| formula | space group | theory | remark | formation energy per atom [eV per atom] | expt. |
|---|---|---|---|---|---|
| SrSi2 | P4332 | r2SCAN | - | -0.42 | SrSi2 (I41/amd): formation enthalpy = -120.9 kJ/mol (298 K, Knudsen effusion mass spectrometry and weight loss) |
| CaMgPtGa | Cmc21 | r2SCAN | - | -0.79 | - |
| cadmium mercury selenide (Cd6HgSe7) | #160 | AM05 | doubtful: it includes the strain energy of another functional's geometry | -0.55 | - |
| Ni-Cu-Ga-Al compound NiCuGaAl | #216 | GAM | - | -0.44 | - |
| LaMgAgAu | F-43m | r2SCAN | - | -0.51 | - |
| copper cobalt oxide (CuCo2O4) | #8 | r2SCAN+U | - | -1.07 | - |
| Cd2Mg2STe3 | #156 | PET-OMAD-S (machine-learned potential) | - | -0.68 | - |
| C15H16AgN3O3S | #2 | r2SCAN+rVV10 | - | -0.20 | - |
| Ca-Zn-In compound Ca3ZnIn12 | #123 | r2SCAN | - | -0.28 | - |
| TiNb3P4 | Pmm2 | HSE06 | - | -0.93 | - |
| Hf3NiPd2GaAl2 | Amm2 | r2SCAN | - | -0.73 | - |
| Ta3Pt2N | P4132 | r2SCAN | - | -0.89 | - |
| SrTaH7 | P21/m | LDA | doubtful: it includes the strain energy of another functional's geometry | -0.40 | - |
| strontium copper iridium oxide (SrCuIrO6) | #5 | r2SCAN | - | -1.20 | - |
| Bi2O2S | #58 | r2SCAN | - | -1.04 | - |
| BiTeS | #12 | r2SCAN+rVV10 | - | -0.28 | - |
| magnesium iridium oxide (Mg6IrO8) | #225 | r2SCAN | - | -2.51 | - |
| Nb-Fe-Au compound NbFe2Au8 | #12 | PBEsol | - | 0.04 | - |
| zirconium antimonide (ZrSb2) | #129 | r2SCAN | - | -0.57 | - |
| Li2Ca11Mg21Pd2O36 | #8 | PBE0 | - | -2.60 | - |
| Ba3Ag4Sn2 | C2/m | HSE06 | doubtful: it includes the strain energy of another functional's geometry | -0.39 | - |
| magnesium titanium nitride (MgTi2N3) | #71 | r2SCAN | - | -1.70 | - |
| La-Fe-Co compound La2FeCo2 | #71 | r2SCAN | - | 0.08 | - |
| barium manganese phosphide (BaMn2P2) | #139 | revPBE+D3 | - | -0.84 | - |
| Bi2CuMnO6 | C2 | r2SCAN+U | - | -1.37 | - |
| Ca2La6YNi3N9 | #12 | r2SCAN | - | -1.25 | - |
| Rb-Au-Cd compound Rb2AuCd | #160 | r2SCAN+rVV10 | - | -0.16 | - |
| Ge2SSe2Te | #156 | r2SCAN+rVV10 | - | -0.12 | - |
| BaSrSi | F-43m | r2SCAN | - | -0.42 | - |
| scandium oxide (Sc3O) | #182 | r2SCAN | - | -1.57 | - |
| CePtIn2 | Cmcm | r2SCAN | doubtful: it includes the strain energy of another functional's geometry | -0.80 | - |
| Sr2CaAl | P4/mmm | HSE06 | doubtful: it includes the strain energy of another functional's geometry | -0.07 | - |